The first ionization energy is 6.11 eV for Tl, 7.42 eV for Pb, 7.29 eV for Bi, 8.42 eV for Po, 9.32 eV for At and 10.75 eV for Rn.